crystal & symmetry & theory & isochoric heat capacity (50 K) [J/(mol K)] & isochoric heat capacity (100 K) [J/(mol K)] & isochoric heat capacity (200 K) [J/(mol K)] & isochoric heat capacity (298 K) [J/(mol K)] & isochoric heat capacity (600 K) [J/(mol K)] & isochoric heat capacity (1000 K) [J/(mol K)] & observed \\
\hline
MgPtTeO$_{6}$ & P-31c & r²SCAN & 17.1 & 53.1 & 118.8 & 159.3 & 204.3 & 216.9 & - \\
Sr$_{2}$ScAlO$_{5}$ & Ima2 & r²SCAN & 30.6 & 80.1 & 143.1 & 175.5 & 208.8 & 218.7 & - \\
ZnMn2GeO6 & R3 & r2SCAN+U & 21 & 66 & 143 & 187 & 230 & 242 & - \\
boron disulfide (BS$_{2}$) & P2$_{1}$/c & r2SCAN+rVV10 & 14.7 & 26.7 & 43.2 & 53.4 & 66.9 & 71.7 & - \\
La$_{3}$Si$_{2}$O$_{8}$F & C2/c & r²SCAN & 49 & 122 & 209 & 256 & 316 & 336 & - \\
V$_{8}$C$_{7}$ & P4$_{3}$32 & r²SCAN & 10 & 68 & 182 & 253 & 334 & 358 & - \\
potassium vanadium trioxide (KVO$_{3}$) & Pbcm & r²SCAN & 27.0 & 54.0 & 81.0 & 95.5 & 114.0 & 120.5 & - \\
ordered ZnGeAs$_{1.5}$P$_{0.5}$ & C2 & r²SCAN & 25.6 & 56.0 & 83.2 & 91.6 & 97.6 & 98.8 & - \\
rubidium triiodoplumbate (RbPbI$_{3}$) & Pnma & r2SCAN+rVV10 & 95.0 & 115.5 & 122.5 & 123.5 & 124.5 & 124.5 & - \\
α-zinc molybdenum oxide (ZnMoO4) & - & r²SCAN & 24.6 & 57.6 & 94.2 & 112.8 & 136.2 & 144.6 & - \\
orthorhombic yttrium barium cuprate (Ba2YCu3O7) & - & r²SCAN & 55 & 138 & 235 & 276 & 311 & 318 & heat capacity = 290 J/(mol K) (298 K, approximate value, nominal oxygen content) \\
RbVO(PO4) & P212121 & r2SCAN+U & 36.0 & 69.6 & 112.0 & 137.6 & 175.2 & 189.6 & - \\
CsFe$_{2}$F$_{6}$ & Pnma & r2SCAN+U & 54.9 & 108.9 & 170.1 & 194.4 & 216.0 & 221.4 & - \\
Zr$_{5}$ZnSb$_{3}$ & P6$_{3}$/mcm & r²SCAN & 64.8 & 150.3 & 201.6 & 213.3 & 221.4 & 223.2 & - \\
Al$_{5}$As$_{2}$PSe$_{3}$ & Pmm2 & r²SCAN & 62 & 130 & 209 & 241 & 265 & 271 & - \\
Cu2ZnSnTe3Se & Cm & r2SCAN+rVV10 & 84.0 & 148.0 & 184.0 & 192.0 & 197.6 & 199.2 & - \\
HfFeIrAl & F-43m & r²SCAN & 17.6 & 51.6 & 82.0 & 91.2 & 97.6 & 98.8 & - \\
BaAu$_{2}$(SO$_{4}$)$_{4}$ & C2/m & r²SCAN & 97 & 182 & 294 & 373 & 490 & 538 & - \\
Ba4ZrO6 & R-3c & r²SCAN & 70 & 140 & 213 & 242 & 265 & 271 & - \\
iron diselenide (FeSe$_{2}$) & Pa-3 & r²SCAN & 9.3 & 35.7 & 60.6 & 67.8 & 72.9 & 74.1 & FeSe2 (Pnnm): heat capacity = 72.9 J/(mol K) (298 K) \\
Ba$_{2}$VN$_{3}$ & Cmce & r²SCAN & 34.8 & 66.6 & 102.0 & 120.0 & 139.8 & 145.8 & - \\
YNiSi$_{3}$ & Cmmm & r²SCAN & 17.0 & 54.5 & 94.0 & 109.0 & 120.5 & 123.0 & - \\
SrLaAsSe & R3m & r2SCAN+rVV10 & 41.6 & 76.8 & 93.2 & 96.8 & 99.2 & 99.6 & - \\
KNaEuTaO$_{5}$ & P4/nmm & r²SCAN & 40.5 & 93.6 & 153.0 & 181.8 & 211.5 & 219.6 & - \\
CdInSbSe & R3m & r2SCAN+rVV10 & 46.4 & 76.4 & 92.8 & 96.4 & 98.8 & 99.6 & - \\
copper(I) gallium oxide (CuGaO$_{2}$) & Pna2$_{1}$ & r²SCAN & 24.0 & 43.2 & 66.8 & 79.6 & 93.6 & 97.2 & - \\
cubic KSF (K2SiF6) & Fm-3m & r²SCAN & 53.1 & 95.4 & 148.5 & 178.2 & 209.7 & 218.7 & - \\
AgHf$_{2}$(PO$_{4}$)$_{3}$ & R-3c & r²SCAN & 72 & 146 & 241 & 301 & 389 & 425 & - \\
BaMo$_{2}$(P$_{2}$O$_{7}$)$_{2}$ & C2/c & r2SCAN+U & 61 & 145 & 265 & 340 & 449 & 494 & - \\
BaPdTeO$_{6}$ & P312 & r²SCAN & 32.4 & 70.2 & 130.5 & 167.4 & 206.1 & 217.8 & - \\
α-FeSO4 & Cmcm & r2SCAN+U & 15.0 & 43.2 & 76.8 & 97.8 & 128.4 & 141.0 & heat capacity = 100.6 J/(mol K) (298.15 K, evaluated compilation) \\
AgGaGeS4 & I-4 & r²SCAN & 49.0 & 92.4 & 139.3 & 156.1 & 169.4 & 172.9 & AgGaGeS4 (Fdd2): heat capacity = 169 J/(mol K) (single crystal, 298 K) \\